Calculated properties

formula, space group, system, experiment, functional, volume [Å³ per atom]
WRhIr4, Cmmm, -, -, r2SCAN, 14.3
orthorhombic IrSe₂ (iridium selenide), "Pnma, No. 62", -, volume = 19.35 Å³/atom (diffraction), BEEF-vdW, 20.6
monoclinic PtAuO₂ (platinum gold oxide), "P2/m, No. 10", -1% uniaxial strain parallel to [001], -, PBEsol, 14.0
rhombohedral HfZr₂S₆ (hafnium zirconium sulfide), "R-3, No. 148", -, -, r2SCAN+D3(BJ), 22.6
orthorhombic ordered Sc₀.₆In₀.₂Ga₀.₂N, "Imm2, No. 44", under biaxial strain of -3% in the (001) plane, -, MACE-MPA-0 (machine-learned potential), 11.0
cubic Ba₂C₃ (barium carbide), "I-43d, No. 220", -, -, r2SCAN, 21.8
orthorhombic ZnInAlO₄ (zinc indium aluminum oxide), "Cmcm, No. 63", -, -, HSE06, 11.5
rhombohedral PtSn₃S₇Se, "R3m, No. 160", -, -, r2SCAN, 23.5